Computed values

TiSiO$_4$ in #47, -2% (001) biaxial strain / mBJ / computed band gap 2.24 eV
LiBa4Ga5Se12 in P-421c / HSE06+D3 / computed band gap 3.04 eV
zircon-type HfSiO$_4$ / SCAN / computed band gap 5.93 eV; vs experiment: HfSiO4 (amorphous): band gap 6.0 eV
Y$_2$AuPt$_3$ in #99 / vdW-DF-cx / computed band gap 0.00 eV
Ba$_2$SrPbO$_5$ in #111 / HSE06 / computed band gap 1.79 eV
C$_8$H$_8$Cl$_2$N$_4$Zn in #68 / HSE06 / computed band gap 3.60 eV
LaIrSiP in #129 / HSE06 / computed band gap 0.00 eV
NbRuP in #62 / HSE06 / computed band gap 0.00 eV
GeBPO$_5$ in #14 / r²SCAN+rVV10 / computed band gap 4.15 eV
Pb$_2$Ti$_4$O$_9$F$_2$ in #12 / LDA / computed band gap 2.29 eV; vs experiment: optical gap 3.0 eV (at an unstated temperature, by diffuse reflectance spectroscopy)
Mg$_8$NiSn$_2$ in #71 / r2SCAN / computed band gap 0.00 eV
Ba2Sb2O2Se3 in C2/m / GW (G0W0@r²SCAN) / computed band gap 1.74 eV